Computed values

SrMgSbI [R-3m] by r2SCAN+rVV10 => E_hull 8 meV per atom, cohesion energy 3.31 eV per atom, density ρ 4.20 g/cc, E_form (SOC) -1.296 eV per atom
Bi2WO6 [Cmc21] by r²SCAN => E_hull 6 meV per atom, cohesion energy 5.12 eV per atom, density ρ 9.43 g/cc, E_form (SOC) -1.727 eV per atom; vs measured: Bi2WO6 (Pca21): density = 9.5 g/cm³, formation enthalpy = -1441 kJ/mol (oxide-melt solution calorimetry)
cubic LiScC (lithium scandium carbide) [#216] by r²SCAN => E_hull 27 meV per atom, cohesion energy 4.78 eV per atom, density ρ 2.84 g/cc
hexagonal ordered W₀.₇₅Mo₀.₂₅SeS [#187] by r2SCAN+rVV10 => E_hull 29 meV per atom, cohesion energy 5.30 eV per atom, density ρ 7.82 g/cc, E_form (SOC) -0.753 eV per atom
POF [Pna21] by r2SCAN+rVV10 => E_hull 136 meV per atom, cohesion energy 4.45 eV per atom, density ρ 2.31 g/cc
monoclinic Ga₂GeCl₈ [#12] by r2SCAN+rVV10 => E_hull 14 meV per atom, cohesion energy 3.12 eV per atom, density ρ 2.78 g/cc
monoclinic Na₂BiSnBr₈ (sodium bismuth tin bromide) [#10] by r2SCAN+rVV10 => E_hull 72 meV per atom, cohesion energy 2.74 eV per atom, density ρ 4.42 g/cc, E_form (SOC) -1.032 eV per atom
monoclinic BaV(AsO₄)₂ [#12] by r2SCAN+U => E_hull 0.0 meV per atom, density ρ 4.47 g/cc
monoclinic Tl₂In₂SnI₆ (thallium indium tin iodide) [#12] by r2SCAN+rVV10 => E_hull 53 meV per atom, cohesion energy 2.57 eV per atom, density ρ 5.45 g/cc, E_form (SOC) -0.508 eV per atom
orthorhombic CaAl₄S₇ (calcium aluminum sulfide) [#31] by r²SCAN => E_hull 67 meV per atom, cohesion energy 4.50 eV per atom, density ρ 2.22 g/cc
triclinic Y₇Ta₃O₁₈ (yttrium tantalum oxide) [#2] by r²SCAN => E_hull 30 meV per atom, cohesion energy 7.36 eV per atom, density ρ 6.76 g/cc, E_form (SOC) -3.651 eV per atom
trigonal Ce₂H₂TeSe [#164] by r²SCAN => E_hull 10 meV per atom, cohesion energy 4.42 eV per atom, density ρ 6.56 g/cc
monoclinic PbZnInCl₅ (lead zinc indium chloride) [#15] by r2SCAN+rVV10 => E_hull 56 meV per atom, cohesion energy 3.03 eV per atom, density ρ 3.90 g/cc, E_form (SOC) -1.237 eV per atom
orthorhombic Na₂PdO₂ (sodium palladium oxide) [#36] by r²SCAN => E_hull 8 meV per atom, cohesion energy 3.61 eV per atom, density ρ 4.75 g/cc; vs measured: Na2PdO2 (orthorhombic): density = 4.6 g/cm³ (X-ray density, X-ray diffraction)
triclinic C₂₀H₂₄CuN₁₈O₈ [#2] by r2SCAN+rVV10 => E_hull 383 meV per atom, cohesion energy 4.63 eV per atom, density ρ 1.73 g/cc
triclinic CaAl₂B₂₈ (calcium aluminum boride) [#1] by r²SCAN => E_hull 0.0 meV per atom, cohesion energy 6.06 eV per atom, density ρ 2.67 g/cc
orthorhombic Mg₂CdTeSe₂ [#36] by r2SCAN+rVV10 => E_hull 57 meV per atom, cohesion energy 3.24 eV per atom, density ρ 4.28 g/cc, E_form (SOC) -1.093 eV per atom
orthorhombic BaAgCmSe₃ [#63] by r2SCAN+rVV10 => E_hull 0.0 meV per atom, cohesion energy 4.70 eV per atom, density ρ 7.39 g/cc, net magnetic moment 0.00 μB per formula unit, E_form (SOC) -1.748 eV per atom
cubic Be₄TeO₇ [#216] by r²SCAN => E_hull 0.0 meV per atom, cohesion energy 5.47 eV per atom, density ρ 4.20 g/cc, E_form (SOC) -2.352 eV per atom; vs measured: density = 4.2 g/cm³ (cubic, powder, measured density)
tetragonal Rb₂BrF [#129] by r2SCAN+rVV10 => E_hull 30 meV per atom, cohesion energy 3.43 eV per atom, density ρ 3.54 g/cc
monoclinic NaTlYCl₅ (sodium thallium yttrium chloride) [#15] by r2SCAN+rVV10 => E_hull 68 meV per atom, cohesion energy 3.95 eV per atom, density ρ 3.46 g/cc, E_form (SOC) -2.130 eV per atom
orthorhombic BaAg₂SiSe₄ [#23] by r2SCAN+rVV10 => E_hull 0.0 meV per atom, cohesion energy 3.94 eV per atom, density ρ 5.61 g/cc; vs measured: BaAg2SiSe4 (tetragonal, I-42m): density = 5.631 g/cm³ (calculated from X-ray cell)
cubic Au₃InTiTe₄ (gold indium titanium telluride) [#215] by r2SCAN+rVV10 => E_hull 205 meV per atom, cohesion energy 3.42 eV per atom, density ρ 7.54 g/cc, E_form (SOC) -0.184 eV per atom
rhombohedral Rb₃Ag₃P₂ (rubidium silver phosphide) [#166] by r2SCAN+rVV10 => E_hull 0.0 meV per atom, cohesion energy 2.77 eV per atom, density ρ 4.78 g/cc